Computed values

crystal, space group, case, theory, remark, V/N [A^3/atom], expt.
ordered Zr0.5Ti1.5B, "P-1, no. 2", ε_biax = +0.75% in the (100) plane, r²SCAN+D3(BJ)-ATM, -, 14.0, -
Gd2Ni2O5, "P4/mmm, no. 123", -, r²SCAN+U, -, 11.5, -
SrNbS3, "Pm-3m, no. 221", -, BLYP, -, 23.9, -
barium dititanate, "Pnma, no. 62", -, DFT (PBEsol), -, 13.5, "BaTi2O5 (C2): volume 12.70 Å³/atom (293 K, diffraction)"
ScPt2Zn, P4/mmm, -, DFT (r2SCAN), -, 15.9, -
magnesium tungstate, "P2/c, no. 13", -, DFT (r2SCAN), -, 12.2, volume 11.00 Å³/atom (diffraction)
NiCuAl, "Imma, no. 74", -, DFT (PBEsol), -, 12.2, -
Cs2CoF5, P4/mmm, -, DFT (PBEsol), -, 20.9, -
Rh3Zn2Al, "P4/mmm, no. 123", -, DFT (r2SCAN), -, 13.2, -
Mg2Al2Se4S, "P-3m1, no. 164", -, vdW-DF3-opt2, -, 22.6, -
Ca2AlSi, "Amm2, no. 38", -, PET-MAD-S 1.6 (machine-learned potential), -, 26.0, -
SrGeH6, "Fm-3m, no. 225", -, SevenNet-0 (machine-learned potential), -, 17.2, -
WGe, P213, -, hybrid DFT (HSE06), -, 15.2, -
Ti3Nb3W2O16, "C2/m, no. 12", -, optB86b-vdW, -, 11.2, -
nickel orthovanadate, "Cmce, no. 64", -, DFT (r2SCAN), -, 10.5, volume 10.74 Å³/atom (diffraction)
orthorhombic antimony selenide, "Pnma, no. 62", -, PET-OMat-S+D3(BJ) (machine-learned potential), -, 26.4, volume 26.92 Å³/atom (diffraction)
Cd3Zn5S4Se4, P3m1, at 6 GPa, Stillinger-Weber (force field), -, 21.4, -
delta-Pd2Al3, "P-3m1, no. 164", at p = 4.5 GPa, optB88-vdW, -, 15.8, -
V6IrAl, "Amm2, no. 38", -, DFT (r2SCAN), -, 13.4, -
rhombohedral LaNiO3, -, ε_biax = +1.5% in the (0001) plane, r²SCAN+SOC, -, 11.3, unstrained LaNiO3 (R-3c): volume 11.25 Å³/atom (diffraction)
IrAsSe, "Pca21, no. 29", spin-paired calculation, r²SCAN+rVV10, -, 17.6, -
Hf3ZnO, "Cmcm, no. 63", -, DFT (r2SCAN), -, 16.2, -
AgNiPd2O6, "C2/m, no. 12", -, DFT (r2SCAN), -, 13.1, -
Y12InGa6, "Im-3, no. 204", -, DFT (r2SCAN), -, 27.2, -
Cd2MgS2Te, P3m1, -, DFT-LDA, -, 26.2, -
CaBi2O4, "C2/m, no. 12", -, DFT-LDA, -, 16.7, -
Sc2CdO4, R3m, -, DFT (r2SCAN), -, 13.4, -
MoNi3Ge2Si2, "Amm2, no. 38", -, DFT (r2SCAN), -, 13.0, -
CsAcSe2, "P63/mmc, no. 194", -, DFT (r2SCAN), -, 38.9, -
Gd4TiO4Te4, "C2/m, no. 12", -, DFT (r2SCAN), -, 22.0, -
ordered Al0.5Ga0.5, "R-3m, no. 166", -, hybrid DFT (HSE06), -, 17.1, -
LaFe2Si, C2/m, -, DFT (PBEsol), doubtful: it relaxed to a cell whose proportions differ from the given one's by over 8%, 17.8, -